DFT results

compound	space group	system	expt.	functional	remark	result
SrMg2Ga4Al	R-3m	-	-	r2SCAN meta-GGA	-	strontium electric field gradient (Vzz) -1.75 ×10²¹ V/m²; ηQ(Sr) 0.00; magnitude of CQ(Sr) 12.9 MHz; highest pure quadrupole resonance frequency of strontium 2.16 MHz; magnesium electric field gradient (Vzz) 0.47 ×10²¹ V/m²; ηQ(Mg) 0.00
chalcopyrite cadmium germanium diarsenide	-	-	-	r2SCAN+rVV10	-	percent expansion of the a axis for 1% volume expansion 0.30; Δc/c (%) per 1% ΔV/V 0.39
Zn2WO4	C2/c	Co on Zn's site, in the growth that favours it most	-	r2SCAN with HSE06 band edges	-	ΔHf (EF = E_VBM + Eg/2) 1.33 eV
HfO2	P42/nmc	at 2.5 GPa	HfO2 (P21/c) at ambient pressure: volume = 11.53 Å³/atom (diffraction)	GGA-PBEsol	-	cell volume per atom 10.7 A^3/atom
Sr2AgGaF8	C2/m	-	-	r2SCAN meta-GGA	-	Bader volume averaged over Ag sites 24.1 Å³; Bader volume averaged over Sr sites 17.0 Å³; Bader volume averaged over Ga sites 6.5 Å³; Bader volume averaged over F sites 15.1 Å³
CuSeS	Pmn21	-	-	r2SCAN+rVV10	-	crystallographic density Dx 5.47 g/cm³; cohesive energy 3.47 eV/atom; Fermi-level density of states 0.447 per eV per atom
Hg5Te4Se	R3m	-	-	r2SCAN+rVV10	-	imaginary part of the interband dielectric function at 0.5 eV 3.9; imaginary part of the interband dielectric function at 0.75 eV 4.3; imaginary part of the interband dielectric function at 1 eV 4.6; imaginary part of the interband dielectric function at 1.25 eV 4.9; imaginary part of the interband dielectric function at 1.5 eV 6.3; imaginary part of the interband dielectric function at 2 eV 12
NbFe2B2	I4/mmm	-	-	r2SCAN meta-GGA	metallic, and in good metals electrons carry most of the heat	Pugh's ratio B/G 1.61; longitudinal sound velocity 7.70 km/s; shear sound velocity 4.49 km/s; average sound speed v_avg 4.98 km/s; Debye temperature θD 687 K; lower limit of lattice thermal conductivity 2.0 W/m-K
Ba2PtUS6	I4/m	-	-	r2SCAN+rVV10	-	Bader volume averaged over Ba sites 26.9 Å³; Bader volume averaged over Pt sites 19.0 Å³; Bader volume averaged over U sites 17.2 Å³; Bader volume averaged over S sites 26.3 Å³
BeSnP2	I-42d	point defect Pr_Sn	-	r2SCAN with HSE06 band edges	further charges may be stable; 4f levels left out	acceptor level (-1/0) above Ev 0.30 eV; acceptor level (-1/0) below Ec 1.34 eV
Sc6GaN7	R-3	-	-	GW (G0W0@HSE06)	-	computed lowest direct band-gap energy E_dir 2.710 eV
C26H24N2O6	P-1	-	-	r2SCAN+rVV10	-	N 2p orbital occupancy per atom 2.3; N 2p-band center vs. VBM (occupied states) -7.33 eV
full-Heusler Fe2TaAl	Fm-3m	-	-	r2SCAN meta-GGA	-	Bader volume averaged over Fe sites 15.7 Å³; Bader volume averaged over Ta sites 13.4 Å³; Bader volume averaged over Al sites 5.6 Å³
Ag2ZnGa2	Cmc21	-	-	r2SCAN meta-GGA	-	average Bader charge of Ag -0.21 e; average Bader charge of Zn 0.23 e; average Bader charge of Ga 0.09 e
Rb2H(BH4)	Imm2	-	-	r2SCAN meta-GGA	-	rubidium electric field gradient (Vzz) 3.02 ×10²¹ V/m²; ηQ(Rb) 0.65; magnitude of CQ(Rb) 9.74 MHz; highest pure quadrupole resonance frequency of rubidium 5.20 MHz; boron electric field gradient (Vzz) -0.151 ×10²¹ V/m²; ηQ(B) 0.76
SrCoAl2	Cmcm	-	-	r2SCAN meta-GGA	-	strontium 4d density of states at the Fermi energy per eV per strontium atom 0.31; cobalt 3d density of states at the Fermi energy per eV per cobalt atom 0.83; aluminum 3p density of states at the Fermi energy per eV per aluminum atom 0.32